Computed values

crystal	system	method	mean atomic volume [Å^3/atom]	experiment
orthorhombic PbCsBr$_3$	-0.8% axial strain in the [010] direction	PBEsol	36.6	unstrained PbCsBr3 (Pnma): volume = 39.83 Å³/atom (diffraction)